Compound; Symmetry; Case; Method; Result; measured
Ag₂La₄Ru; C2/m, no. 12; pressure: 6 GPa; HSEsol+SOC; calculated bandgap 0.00 eV; -
NaBC₆H₃F₅; P2₁, no. 4; holes; HSE06+SOC; "900 K Seebeck coefficient when doped to 1e+18 carriers per cubic centimeter 816 uV/K; 900 K Seebeck coefficient when doped to 1e+19 carriers per cubic centimeter 618 uV/K; 900 K Seebeck coefficient when doped to 1e+20 carriers per cubic centimeter 419 uV/K; 900 K Seebeck coefficient when doped to 1e+21 carriers per cubic centimeter 220 uV/K"; -
CoGaInO₄; R3m, no. 160; -; r²SCAN+U; "shear modulus 60 GPa; Young's modulus 163 GPa"; -
Fe₅V₄Zn; P4/mmm, no. 123; -; r2SCAN; net magnetic moment μ 0.00 μB per atom; -
β-MnO₅Te₂; -; -; r²SCAN+U; "average vibrational frequency of the manganese atoms 189 cm⁻¹; average vibrational frequency of the tellurium atoms 176 cm⁻¹; average vibrational frequency of the oxygen atoms 392 cm⁻¹"; -
Ba2GdMoO6; C2/m; -; r²SCAN+U; "average vibrational frequency of the barium atoms 93 cm⁻¹; average vibrational frequency of the gadolinium atoms 148 cm⁻¹; average vibrational frequency of the molybdenum atoms 254 cm⁻¹; average vibrational frequency of the oxygen atoms 351 cm⁻¹"; -
C₄F₉O₃RbS; P2₁/c, no. 14; -; r²SCAN+rVV10; volume per atom 12.9 Å³ per atom; volume 13.57 Å³/atom (173 K, diffraction)
EuPd₂Si₂; I4/mmm, no. 139; -; r2SCAN; "distance between nearest silicon atoms 2.42 Å; Pd–Si nearest-neighbor distance 2.47 Å; Eu–Si nearest-neighbor distance 3.23 Å"; -
BaC₂; R-3m, no. 166; -; r2SCAN; incompressibility 51 GPa; -
Ca₂IrZn; Amm2, no. 38; -; r2SCAN; "imaginary part of the dielectric constant due to interband transitions at 0.5 eV 18; imaginary part of the dielectric constant due to interband transitions at 0.75 eV 17; imaginary part of the dielectric constant due to interband transitions at 1 eV 32; imaginary part of the dielectric constant due to interband transitions at 1.25 eV 24; imaginary part of the dielectric constant due to interband transitions at 1.5 eV 20; imaginary part of the dielectric constant due to interband transitions at 2 eV 14"; -
Au₁₄CuMn; Amm2, no. 38; -; r2SCAN; Mn spin moment magnitude (with SOC) 4.33 μ_B; -
CaLa₂Se₄; I-42d, no. 122; -; r²SCAN+rVV10; "mean Ca on-site force constant 59 N/m; mean La on-site force constant 109 N/m; mean Se on-site force constant 87 N/m"; -